Calculated properties

TaNbVRh in P4mm was studied in DFT-r2SCAN, where its lightness (L*) equals 83, its CIE 1976 a* coordinate equals -2, its CIELAB b* equals 8 and its chroma (C*ab) equals 8.
Within DFT-PBEsol, Cr3V3Sb2 in R32, rhombohedral (pressure: 5 GPa) is found to have a volume of 13.5 Å³ per atom.
RbCdNpTe3 in P21/m was studied in DFT-HSE06, where its theoretical bandgap energy equals 1.64 eV.
Ga2IrRhSr in I-4m2, tetragonal was studied in DFT-r2SCAN, where its DOS at EF with SOC equals 0.22 per eV per atom.
Within r²SCAN+rVV10, InMn2AgTe4 in I-42m, tetragonal (remark: without LO-TO splitting) is found to have a highest optical phonon frequency at Γ of 195 cm^-1.
Within MACE-MPA-0 (machine-learned potential), Ag4Rb3KSe4 in I4mm, tetragonal ([001]–[110] shear strain: +3.6%) is found to have a strain energy of 1.026 meV per atom and a shear stress of 0.326 GPa.
melt-quenched amorphous Zr0.51Y0.49 was studied in DFT-r2SCAN (remark: a learned potential made the glass; some cells are partly ordered), where its KG electrical resistivity at 300 K equals 209 micro-ohm cm.
Hf2WSb in P4/mmm was studied in DFT-PBEsol, where its minimum optical phonon frequency ω_min at the Γ point (imaginary modes negative) equals 91.71 cm^-1, its phonon-limited in-plane resistivity ρab at 300 K equals 41.76 micro-ohm cm, its phonon-limited resistivity along the c axis at 300 K equals 20.11 micro-ohm cm, its λe-ph equals 0.552 and its mean free path le of conduction electrons at 300 K equals 3.951 nm.
NaFeAs in P4/nmm was studied in DFT-r2SCAN, where its max. atomic-sphere spin moment ms equals 2.96 μ_B. In the lab, it shows an ordered moment of 0.17 μB (for Fe).
Within DFT-HSE06, Mg3CaO4 in Cmmm, orthorhombic is found to have a theoretical lowest direct bandgap of 5.766 eV.
Interstitial Zn (Zn(i)) in zinc blende ZnS in F-43m, cubic was studied in DD-RSH-CAM (remark: further charges may be stable), where its ε(2+/0) − Ev equals 3.34 eV and its Ec − ε(2+/0) equals 0.74 eV.
Within DFT-r2SCAN, the (111) surface plane of delta-titanium mononitride (half a layer of Ti termination above N) is found to have a vacuum work function of 3.74 eV. Measurements on TiN (Fm-3m) find a work function of 4.6 eV.